Calculated properties

ordered Zn0.5Cd0.5Te in P-4m2 was studied in PBEsol, where its bulk modulus K equals 46 GPa.
the actinium nickel technetium oxide Ac2NiTcO6 in P4/mmm (j: 0.93, double counting: following, kelvin: 600) was studied in PBEsol+DMFT at 600 K with J = 0.93 eV and no U on the anions, paramagnetic, where its calculated paramagnetic-phase band gap from dynamical mean-field theory equals 0.3 eV, its largest screened local moment along one axis from paramagnetic DMFT equals 2.5 μB and its largest DMFT instantaneous local moment m_inst along the spin quantisation axis equals 2.75 μB.
Within PET-OMAD-S+D3(BJ) (machine-learned potential), a sheet of Zn2AsBr (two layers, turned 180°, Br over As) is found to have an interlayer binding energy of the bilayer of 0.291 J m-2.
Within r2SCAN, Mn3Ir in P63/mmc is found to have a maximum atomic magnetic moment μ_max of 3.75 μB, a saturation magnetization of 0.83 T, an abs(P(EF)) of 33 % and an energy change from FM to the most stable non-FM ordering of -333 meV per magnetic atom. Experimentally, Mn3Ir (L12 (AuCu3 type), Pm-3m) has an ordered moment of 2.6 μB (for Mn).
B2 rhodium aluminide was studied in PET-MAD-S 1.6 (machine-learned potential), where its vL (polycrystal) equals 6.241 km/s, its S-wave velocity of the polycrystalline material equals 3.636 km/s and its Debye temperature from elastic wave velocities equals 507.5 K.
cadmium diarsenide in I4122 was studied in r²SCAN+D4, where its calculated minimum direct band gap equals 1.173 eV.
Within r²SCAN+rVV10 with independent particles and HSE06's gap, at 589 nm, Ba4CaS5 in R-3m (gap: HSE06, wavelength: 589, thickness: 500) is found to have a refractive index at 589 nm (for photon energies below the direct gap) of 2.21 and a Δn at 589 nm (for hν < direct Eg) of 0.009.
the radium lead fluoride Ra2PbF6 in Fmm2 was studied in r2SCAN, where its static relative permittivity equals 11.8.
the calcium copper germanide CaCu4Ge2 in I4/mcm was studied in r2SCAN, where its V/N equals 15.4 Å3/atom.
RhPd2Zn3 in P4/mmm (no spin) was studied in r2SCAN, where its calculated E_gap equals 0.00 eV.
lithium beryllium silicate in I-4 was studied in r2SCAN, where its modulus of elasticity in shear equals 75.9 GPa and its elastic modulus (E) equals 188 GPa.
Within r²SCAN+rVV10, CaFeO(AsO4) in C2/c is found to have a calculated Eg (direct) of 1.19 eV.
BaHgSi in P63/mmc was studied in r²SCAN+rVV10, where its V/N equals 28.8 Å3/atom.
A sheet of SnSb2Se2Te2 in R3m (1 layer) was studied in rVV10, where its cleavage energy equals 0.44 J m-2.
Within LDA, scheelite-type BaMoO4 in I41/a (at 3 GPa) is found to have a calculated minimum direct band gap of 4.171 eV. Measurements on BaMoO4 (scheelite, I41/a) at ambient pressure find an optical gap of 4.3 eV (powder, solid-state synthesis at 900 C, crystallite size 154 nm, UV-Vis absorption).
MgInGaS4 in R3m was studied in r²SCAN+rVV10, where its total magnetic moment per atom equals 0.00 μB/atom.
Within PBEsol, ordered AlP0.5As0.5 in P-4m2 (+3% biaxial strain in the (001) plane) is found to have a bulk modulus K of 70 GPa.
AlB2-type HfB2 in P6/mmm (at 16 GPa) was studied in PBE, where its V/N equals 9.3 Å3/atom. Experimentally, HfB2 (P6/mmm) at ambient pressure has a volume of 9.90 Å³/atom (diffraction).
RuPtAgTa intermetallic in F-43m was studied in r2SCAN, where its bulk modulus K equals 239 GPa.
Ti2CN in I41/amd was studied in isotropic Eliashberg theory in PBEsol, where its Tc (isotropic Migdal–Eliashberg) equals 0.7 K.
Within PBE, matlockite-type strontium fluorochloride in P4/nmm is found to have a mass density of 3.85 g/cm^3, an energy relative to competing phases of -29 meV/atom and a cohesive energy of 4.67 eV atom⁻¹.
Within r2SCAN, TaFe5Al2 intermetallic in I41md is found to have a ΔEf of -0.14 eV atom⁻¹.
the manganese gold antimonide MnAuSb in I-4m2 was studied in r2SCAN, where its maximum atomic magnetic moment μ_max equals 4.20 μB, its saturation magnetization equals 0.00 T, its abs(P(EF)) equals 0.0 % and its energy change from FM to the most stable non-FM ordering equals -172 meV per magnetic atom. As measured, MnAuSb (F-43m) has an ordered moment of 4.2 μB (for Mn).
Within r²SCAN+rVV10, Tl2I3Br in P4/mmm is found to have a V/N of 40.0 Å3/atom.